According to r2SCAN+rVV10, Fe6GaGe in P4/mmm has a net spin moment of 1.85 μ_B/atom.
At the PET-OMat-S (machine-learned potential) level, Hg₄Mg₂SeS₅ in Cm shows an enthalpy of formation of -0.54 eV per atom.
According to r2SCAN+rVV10, Ni(111) deposited on Ta₂O₅(100) has a vertical distance across the interface of 1.67 Å.
At the DFT (r2SCAN) level, the (010) facet of Pb₃MgS₃Se in Cm (4.1 Å thin film) shows a calculated smallest valence-to-conduction band gap at the same k-point of 2.593 eV.
At the DFT (r2SCAN) level, Ni₅YSb₃ in Cmcm shows an electric field gradient Vzz at Y of 2.97 ×10²¹ V/m² and an yttrium electric field gradient (EFG) asymmetry parameter of 0.86.
According to r2SCAN+rVV10, VBaTe₃ in Cmc2₁ has an average QTAIM atomic volume of Ba of 28.9 Å3, an average QTAIM atomic volume of V of 11.6 Å3 and an average QTAIM atomic volume of Te of 38.0 Å3.
At the r2SCAN+rVV10 level, neutral V_In in AlIn₃Sb₄ in P-43m (at the In-rich extreme) shows a formation energy before geometry optimization of 3.29 eV.
At the hybrid DFT (HSE06) level, ZnGeSe₂ in R3m shows a calculated electronic band gap of 1.61 eV.
According to r2SCAN + SOC, FrRbO2 in C2/c has a spin-orbit-induced spin splitting in the valence band of 0.00 meV, a linear-in-k valence-band spin-splitting parameter of 0.00 eV Å, an energy separation of the spin-split conduction bands of 0.00 meV and a conduction-band spin-splitting coefficient α of 0.00 eV Å.
According to DFT (r2SCAN), Ta3C2As in P63/mmc has an average Ta Bader charge of 1.73 e, an average C Bader charge of -2.00 e and an average As Bader charge of -1.19 e.
According to SevenNet-l3i5 (machine-learned potential), BaZnTe2O7 in Ama2 (at 7.5 GPa) has a mean atomic volume of 13.6 Å3/atom. In the lab, BaZnTe2O7 (Ama2) at ambient pressure shows a volume of 14.12 Å³/atom (296 K, diffraction).
According to HSE06 + SOC, Li2Sb in P-62c has a Seebeck coefficient Sa of the undoped material at 300 K of 25 uV/K, a Seebeck coefficient Sa of the undoped material at 600 K of 52 uV/K, a Seebeck coefficient Sa of the undoped material at 900 K of 79 uV/K, an intrinsic Seebeck coefficient along the c axis at 300 K of 7 uV/K, an intrinsic Seebeck coefficient along the c axis at 600 K of 8 uV/K and an intrinsic Seebeck coefficient along the c axis at 900 K of 9 uV/K.
According to r2SCAN shifted to the HSE06 gap, Ag₅TbBa₂S₆ in C2/m has a zero-frequency electronic refractive index of 2.50, an ε_inf of 6.26, an index of refraction at 589 nm of 2.69, a long-wavelength birefringence of 0.093, an optical birefringence at 589 nm of 0.100 and a photon energy at which the direct absorption coefficient reaches 1 μm⁻¹ of 2.47 eV.
At the r2SCAN+U level, orthorhombic gadolinium nickelate shows a mean atomic volume of 10.8 Å3/atom.
According to r2SCAN+rVV10, the (102) facet of ZnCd₃Te₄ in I-42m (terminated by Te over Cd₃ZnTe₂, from the bulk band edges) has a surface EA of 4.19 eV.
According to PBEsol on HSE06 bands + SOC, holes in InAl3Sb4 in P-43m has a total density-of-states effective mass at 300 K of 0.63 m_0, a band-edge effective density of states at T = 300 K of 1.2 ×10¹⁹ per cm³, a modelled thermopower at 300 K for a carrier density of 1 × 10¹⁸ cm⁻³ of 390 uV/K, a modeled (S²σ)_max at 300 K of 24 μW/(cm K²), an ε_inf of 11.0 and a total dielectric constant (electronic + ionic) of 12.5.